Calculated properties

Task: estimate the DFT (r2SCAN) result for LiLa2IrO6 (P2_1/c).
Answer: S_vib(50 K) 19 J/(mol K), S_vib(100 K) 61 J/(mol K), S_vib(200 K) 148 J/(mol K), S_vib(298 K) 221 J/(mol K), S_vib(600 K) 376 J/(mol K) and S_vib(1000 K) 498 J/(mol K)

Task: estimate the r²SCAN+rVV10 result for stannite Cu2CdGeTe4.
Answer: S_vib(50 K) 60.0 J/(mol K), S_vib(100 K) 143.2 J/(mol K), S_vib(200 K) 261.6 J/(mol K), S_vib(298 K) 336.8 J/(mol K), S_vib(600 K) 473.6 J/(mol K) and S_vib(1000 K) 575.2 J/(mol K)

Q: What does r²SCAN+rVV10 give for TlHoS2 (R-3m)?
A: The S_vib(50 K) is 31.6 J/(mol K), the S_vib(100 K) is 68.8 J/(mol K), the S_vib(200 K) is 123.6 J/(mol K), the S_vib(298 K) is 160.4 J/(mol K), the S_vib(600 K) is 228.0 J/(mol K) and the S_vib(1000 K) is 278.8 J/(mol K).

Q: What does DFT (r2SCAN) give for Pd5ZnP (P4/mmm)?
A: The S_vib(50 K) is 27.3 J/(mol K), the S_vib(100 K) is 86.8 J/(mol K), the S_vib(200 K) is 182.0 J/(mol K), the S_vib(298 K) is 245.7 J/(mol K), the S_vib(600 K) is 364.0 J/(mol K) and the S_vib(1000 K) is 452.9 J/(mol K).

Task: estimate the r²SCAN+U result for BaCaFe4O7 (Cc).
Answer: S_vib(50 K) 31 J/(mol K), S_vib(100 K) 95 J/(mol K), S_vib(200 K) 216 J/(mol K), S_vib(298 K) 312 J/(mol K), S_vib(600 K) 514 J/(mol K) and S_vib(1000 K) 672 J/(mol K)

Task: estimate the DFT (r2SCAN) result for SrCa3Cu2O6 (Cm).
Answer: S_vib(50 K) 11 J/(mol K), S_vib(100 K) 56 J/(mol K), S_vib(200 K) 168 J/(mol K), S_vib(298 K) 260 J/(mol K), S_vib(600 K) 450 J/(mol K) and S_vib(1000 K) 598 J/(mol K)

Task: estimate the r²SCAN+U result for Sr2LaCoMnO7 (Cm).
Answer: S_vib(50 K) 17 J/(mol K), S_vib(100 K) 68 J/(mol K), S_vib(200 K) 181 J/(mol K), S_vib(298 K) 274 J/(mol K), S_vib(600 K) 463 J/(mol K) and S_vib(1000 K) 612 J/(mol K)

Task: estimate the r²SCAN+rVV10 result for Rb2CaEuSb2 (P-4m2).
Answer: S_vib(50 K) 69.0 J/(mol K), S_vib(100 K) 147.0 J/(mol K), S_vib(200 K) 242.4 J/(mol K), S_vib(298 K) 300.0 J/(mol K), S_vib(600 K) 403.8 J/(mol K) and S_vib(1000 K) 480.0 J/(mol K)

Q: What does DFT (r2SCAN) give for LaSeF (P-6m2)?
A: The S_vib(50 K) is 10.2 J/(mol K), the S_vib(100 K) is 34.2 J/(mol K), the S_vib(200 K) is 73.5 J/(mol K), the S_vib(298 K) is 100.5 J/(mol K), the S_vib(600 K) is 150.9 J/(mol K) and the S_vib(1000 K) is 188.7 J/(mol K).

Q: What does DFT (r2SCAN) give for ThCr2Si2-type LaPd2As2?
A: The S_vib(50 K) is 39.0 J/(mol K), the S_vib(100 K) is 94.0 J/(mol K), the S_vib(200 K) is 169.0 J/(mol K), the S_vib(298 K) is 216.5 J/(mol K), the S_vib(600 K) is 302.0 J/(mol K) and the S_vib(1000 K) is 365.5 J/(mol K).

Task: estimate the r²SCAN+U result for spinel MnCr2O4.
Answer: S_vib(50 K) 3.5 J/(mol K), S_vib(100 K) 18.2 J/(mol K), S_vib(200 K) 63.0 J/(mol K), S_vib(298 K) 107.1 J/(mol K), S_vib(600 K) 210.0 J/(mol K) and S_vib(1000 K) 294.7 J/(mol K)

Q: What does DFT (r2SCAN) give for Ca4RhO6 (R-3c)?
A: The S_vib(50 K) is 9 J/(mol K), the S_vib(100 K) is 46 J/(mol K), the S_vib(200 K) is 142 J/(mol K), the S_vib(298 K) is 223 J/(mol K), the S_vib(600 K) is 395 J/(mol K) and the S_vib(1000 K) is 530 J/(mol K).

Q: What does r²SCAN+U+rVV10 give for CrF5 (Pbcm)?
A: The S_vib(50 K) is 18.0 J/(mol K), the S_vib(100 K) is 46.8 J/(mol K), the S_vib(200 K) is 99.6 J/(mol K), the S_vib(298 K) is 141.6 J/(mol K), the S_vib(600 K) is 231.0 J/(mol K) and the S_vib(1000 K) is 303.6 J/(mol K).

Task: estimate the DFT (r2SCAN) result for Nd2Pt2O7 (Fd-3m).
Answer: S_vib(50 K) 16 J/(mol K), S_vib(100 K) 57 J/(mol K), S_vib(200 K) 143 J/(mol K), S_vib(298 K) 218 J/(mol K), S_vib(600 K) 383 J/(mol K) and S_vib(1000 K) 517 J/(mol K)

Q: What does r²SCAN+rVV10 give for TlSbTe2 (R-3m)?
A: The S_vib(50 K) is 52.0 J/(mol K), the S_vib(100 K) is 108.4 J/(mol K), the S_vib(200 K) is 173.6 J/(mol K), the S_vib(298 K) is 212.8 J/(mol K), the S_vib(600 K) is 282.0 J/(mol K) and the S_vib(1000 K) is 333.2 J/(mol K).

Task: estimate the r²SCAN+rVV10 result for Na3TlBr6 (P2_1/c).
Answer: S_vib(50 K) 98 J/(mol K), S_vib(100 K) 218 J/(mol K), S_vib(200 K) 374 J/(mol K), S_vib(298 K) 470 J/(mol K), S_vib(600 K) 642 J/(mol K) and S_vib(1000 K) 769 J/(mol K)

Task: estimate the DFT (r2SCAN) result for LaY3O6 (Ia-3).
Answer: S_vib(50 K) 12 J/(mol K), S_vib(100 K) 50 J/(mol K), S_vib(200 K) 140 J/(mol K), S_vib(298 K) 215 J/(mol K), S_vib(600 K) 372 J/(mol K) and S_vib(1000 K) 495 J/(mol K)

Task: estimate the DFT (r2SCAN) result for hexagonal Eu(OH)3 (remark: Force constants that were fitted to randomly displaced supercells do give a clearly imaginary mode, which these waves may have missed).
Answer: S_vib(50 K) 9.1 J/(mol K), S_vib(100 K) 29.4 J/(mol K), S_vib(200 K) 75.6 J/(mol K), S_vib(298 K) 116.2 J/(mol K), S_vib(600 K) 205.1 J/(mol K) and S_vib(1000 K) 278.6 J/(mol K)
In experiments on it, the standard entropy is 119.9 J/(mol K) (298.15 K, low-temperature calorimetry).

Q: What does r²SCAN+rVV10 give for Ba4SiP4 (P-43n)?
A: The S_vib(50 K) is 49.5 J/(mol K), the S_vib(100 K) is 129.6 J/(mol K), the S_vib(200 K) is 249.3 J/(mol K), the S_vib(298 K) is 330.3 J/(mol K), the S_vib(600 K) is 480.6 J/(mol K) and the S_vib(1000 K) is 594.0 J/(mol K).

Q: What does DFT (r2SCAN) give for NaTlF4 (P3_121)?
A: The S_vib(50 K) is 16.2 J/(mol K), the S_vib(100 K) is 51.6 J/(mol K), the S_vib(200 K) is 118.8 J/(mol K), the S_vib(298 K) is 169.2 J/(mol K), the S_vib(600 K) is 267.6 J/(mol K) and the S_vib(1000 K) is 342.6 J/(mol K).

Task: estimate the DFT (r2SCAN) result for ZnCrN2 (Pna21).
Answer: S_vib(50 K) 4.0 J/(mol K), S_vib(100 K) 17.6 J/(mol K), S_vib(200 K) 47.2 J/(mol K), S_vib(298 K) 74.0 J/(mol K), S_vib(600 K) 133.2 J/(mol K) and S_vib(1000 K) 181.6 J/(mol K)

Task: estimate the DFT (r2SCAN) result for Ca2BN2Cl (Pnma).
Answer: S_vib(50 K) 7.2 J/(mol K), S_vib(100 K) 33.0 J/(mol K), S_vib(200 K) 86.4 J/(mol K), S_vib(298 K) 129.0 J/(mol K), S_vib(600 K) 216.6 J/(mol K) and S_vib(1000 K) 287.4 J/(mol K)

Q: What does r²SCAN+rVV10 give for BaAgBi (P63/mmc)?
A: The S_vib(50 K) is 35.1 J/(mol K), the S_vib(100 K) is 76.2 J/(mol K), the S_vib(200 K) is 124.8 J/(mol K), the S_vib(298 K) is 154.2 J/(mol K), the S_vib(600 K) is 206.1 J/(mol K) and the S_vib(1000 K) is 244.2 J/(mol K).

Task: estimate the DFT (r2SCAN) result for Mo3Sb7 (Im-3m).
Answer: S_vib(50 K) 44 J/(mol K), S_vib(100 K) 139 J/(mol K), S_vib(200 K) 282 J/(mol K), S_vib(298 K) 375 J/(mol K), S_vib(600 K) 546 J/(mol K) and S_vib(1000 K) 672 J/(mol K)